{"compound": "Li2ThCl8", "space_group": "C2/m", "method": "r2SCAN+rVV10", "mean Bader basin volume (Li) [Å³]": 3.7, "mean Bader basin volume (Th) [Å³]": 20.2, "mean Bader basin volume (Cl) [Å³]": 34.4}
{"compound": "NbOF₃ (niobium oxytrifluoride)", "space_group": "Cmcm", "system": "interstitial O, defect formation energy minimized over growth conditions", "method": "r2SCAN+rVV10 with HSE06 band edges", "formation energy with Fermi level in mid gap [eV]": 2.78}
{"compound": "intermetallic AuCd", "space_group": "R3̄m", "method": "DFT-r2SCAN", "remark": "doubtful", "mean Fermi velocity [10⁵ m/s]": 12.32}
{"compound": "SrO₂ (strontium peroxide)", "space_group": "I4/mmm", "method": "HSE06+D3", "volume [Å³ per atom]": 13.5, "experimental value": "volume = 13.76 Å³/atom (diffraction)"}
{"compound": "Li8TiAl7Si8", "space_group": "F-43m", "method": "DFT-r2SCAN", "computed band gap [eV]": 0.00}
{"compound": "BaCaMgSe3", "space_group": "Cmcm", "method": "r2SCAN+rVV10", "field gradient Vzz (Ba) [×10²¹ V/m²]": -2.96, "field gradient's asymmetry (Ba)": 0.31, "quadrupole coupling size (Ba) [MHz]": 16.9, "highest NQR line (Ba) [MHz]": 8.59, "field gradient Vzz (Ca) [×10²¹ V/m²]": -0.27, "field gradient's asymmetry (Ca)": 0.91}
{"compound": "MgNi2Sn4", "space_group": "R-3m", "method": "DFT-r2SCAN", "field gradient Vzz (Mg) [×10²¹ V/m²]": -1.99, "field gradient's asymmetry (Mg)": 0.00, "quadrupole coupling size (Mg) [MHz]": 9.59, "highest NQR line (Mg) [MHz]": 2.88, "field gradient Vzz (Ni) [×10²¹ V/m²]": 0.32, "field gradient's asymmetry (Ni)": 0.00}
{"compound": "CsLi₂Br₂Cl", "space_group": "Cmcm", "method": "r2SCAN+rVV10", "volume [Å³ per atom]": 28.5}
{"compound": "R-Nb2O5", "space_group": "C2/m", "system": "electrons", "method": "r2SCAN with spin–orbit coupling", "highest power factor over relaxation time (with a coefficient of at least 100 microvolt per K, 300 K) [×10¹⁰ W/(m K² s)]": 4.4, "highest power factor over relaxation time (with a coefficient of at least 100 microvolt per K, 600 K) [×10¹⁰ W/(m K² s)]": 13}
{"compound": "a-Si₀.₄₂Al₀.₃₄Mg₀.₂₄O₁.₅₉", "method": "r2SCAN+rVV10", "remark": "a learned potential made the glass", "Cahill-Pohl minimum thermal conductivity at 300 K [W/(m K)]": 1.2, "Cahill-Pohl minimum thermal conductivity at high temperature [W/(m K)]": 1.5, "longitudinal speed of sound [km/s]": 6.59, "transverse speed of sound [km/s]": 3.81}
{"compound": "AgInS₂ (silver indium sulfide)", "space_group": "R3̄m", "method": "r2SCAN with spin–orbit coupling", "remark": "The undoped crystal's own electrons and holes change the coefficient by 10 μV/K or more up to 10¹⁹ per cm³ at 600 K and up to 10²⁰ at 900 K, and the second set's often at heavier doping and lower temperature too. Those values, of which some even have their sign reversed, hang on the gap, and on giving electrons and holes the same relaxation time. r2SCAN usually makes a gap too narrow. HSE06 gives these bands a gap of 0.90 eV", "undoped conductivity over relaxation time (300 K) [×10¹⁸ per Ω m s]": 0.0056, "undoped conductivity over relaxation time (600 K) [×10¹⁸ per Ω m s]": 0.61, "undoped conductivity over relaxation time (900 K) [×10¹⁸ per Ω m s]": 3.5}
{"compound": "strontium niobium phosphide (SrNbP)", "space_group": "P4/nmm", "method": "r2SCAN+rVV10", "bulk modulus [GPa]": 47}
{"compound": "Ti2CoRhAs2", "space_group": "Pm", "method": "DFT-r2SCAN", "energy above hull [meV/atom]": 17, "cohesive energy [eV/atom]": 5.13, "density [g/cm³]": 7.24}
{"compound": "rubidium iron hydride (RbFeH₄)", "space_group": "C2/m", "method": "r2SCAN shifted to the HSE06 gap", "computed onset above band gap [eV]": 0.01, "onset of direct absorption at 10 per μm [eV]": 1.17, "efficiency of an ideal solar cell 0.5 μm thick by direct absorption [%]": 27.7}
{"compound": "CaSi₂O₅", "space_group": "P1̄", "method": "DFT-r2SCAN", "thermal expansion at 300 K (a) [ppm/K]": 14.1, "thermal expansion at 300 K (b) [ppm/K]": 4.6, "thermal expansion at 300 K (c) [ppm/K]": 8.1}
{"compound": "Al3B5N5As3", "space_group": "P3m1", "method": "rev-vdW-DF2", "volume [Å³ per atom]": 11.2}
{"compound": "CrVO4-type vanadium(III) phosphate", "space_group": "Cmcm", "system": "absolute temperature 600 K", "method": "r2SCAN+U", "cubic forces at classical thermal displacements percent of harmonic": 18, "four phonon percent of heat carrying phonons scattering": 7, "tunnelling percent of conductivity": 5}
{"compound": "AuSiAs", "space_group": "R3m", "system": "+1.5% uniaxial strain along [11-20]", "method": "DFT-PBEsol", "remark": "doubtful", "mean electronic relative permittivity": 13.39, "long-wavelength refractive index (mean over directions)": 3.660}
{"compound": "La4Se7S", "space_group": "P1", "method": "r2SCAN+rVV10", "elastic constant (C44) [GPa]": 33.2, "elastic constant (C55) [GPa]": 33.7, "elastic constant (C66) [GPa]": 55.0, "elastic constant (C14) [GPa]": -2.2, "elastic constant (C15) [GPa]": -0.4, "elastic constant (C16) [GPa]": -0.8}
{"compound": "4H-silicon carbide", "system": "complex of a S-for-C substitution and a Ga-for-Si substitution", "method": "DFT-r2SCAN", "remark": "at or just beyond a band edge in HSE06", "transition level above valence band (0/-1) [eV]": 2.72}
{"compound": "calcium lanthanum tin oxide (CaLa₂SnO₆)", "space_group": "R3", "method": "DFT-r2SCAN", "shear modulus [GPa]": 53.4, "Young's modulus [GPa]": 137, "Poisson ratio": 0.28, "density [g/cm³]": 6.09, "hydrostatic bulk modulus [GPa]": 89.1, "universal anisotropy index": 1.0}
{"compound": "Cs₂NaMn(CN)₆", "space_group": "P2₁/c", "method": "DFT-r2SCAN", "rms displacement at 298 K (N, a) [Å]": 0.217, "rms displacement at 298 K (N, b) [Å]": 0.210, "rms displacement at 298 K (N, c) [Å]": 0.209}
{"compound": "intermetallic LuFe₂", "space_group": "P6₃/mmc", "method": "DFT-r2SCAN", "states at the Fermi level per eV per atom of its element (Lu 5d)": 0.77, "states at the Fermi level per eV per atom of its element (Lu 4f)": 0.006, "states at the Fermi level per eV per atom of its element (Fe 3d)": 0.79}
{"compound": "strontium calcium magnesium oxide (Sr₂CaMgO₄)", "space_group": "I4̄m2", "method": "SG4", "remark": "doubtful: the cell and its end members may not have kept one structure", "energy of mixing from SrCaO2 and SrMgO2 in the I41/amd structure [meV/atom]": 25.18}
{"compound": "V₃O₅ (trivanadium pentoxide)", "space_group": "P1̄", "method": "r2SCAN+U", "elastic constant (C44) [GPa]": 88.6, "elastic constant (C55) [GPa]": 93.4, "elastic constant (C66) [GPa]": 94.5, "elastic constant (C14) [GPa]": 5.8, "elastic constant (C15) [GPa]": 1.9, "elastic constant (C16) [GPa]": 1.1}
{"compound": "intermetallic Au₅Zn₄Sn", "space_group": "P4/mmm", "method": "DFT-r2SCAN", "permittivity at 633 nm (ε1)": -29, "permittivity at 633 nm (ε2)": 24}
{"compound": "GdPdSb", "space_group": "P63mc", "method": "DFT-HSE06", "computed band gap [eV]": 0.00}
{"compound": "CaSc₂O₄ (calcium scandate)", "space_group": "Pnma", "system": "p-type conduction", "method": "r2SCAN with spin–orbit coupling", "Seebeck coefficient at 900 K (doping 1e+18 per cm³) [μV/K]": 791, "Seebeck coefficient at 900 K (doping 1e+19 per cm³) [μV/K]": 593, "Seebeck coefficient at 900 K (doping 1e+20 per cm³) [μV/K]": 396, "Seebeck coefficient at 900 K (doping 1e+21 per cm³) [μV/K]": 207}
{"compound": "potassium barium scandium fluoride (KBaScF₆)", "space_group": "P3̄1c", "method": "DFT-r2SCAN", "mean Bader basin volume (K) [Å³]": 19.4, "mean Bader basin volume (Ba) [Å³]": 27.1, "mean Bader basin volume (Sc) [Å³]": 8.2, "mean Bader basin volume (F) [Å³]": 18.2}
{"compound": "La₂In₂SiGe₃", "space_group": "P3m1", "method": "MACE-MPA-0 (machine-learned potential)", "bulk modulus [GPa]": 58}
{"compound": "Cd₃ZnTe₃S", "space_group": "Pmm2", "system": "+1% axial strain in the [001] direction", "method": "DFT-HSE06", "lattice constant a [Å]": 4.392, "lattice constant b [Å]": 8.963, "lattice constant c [Å]": 6.298, "density [g/cm³]": 5.476, "mean distance to the nearest neighbour [Å]": 2.636, "shortest distance from S to its first shell of neighbours [Å]": 2.503}
{"compound": "europium osmium iridium silicide (EuOsIrSi₂)", "space_group": "I4̄m2", "method": "DFT-r2SCAN", "mean interband ε2 from 800 to 2500 nm": 24}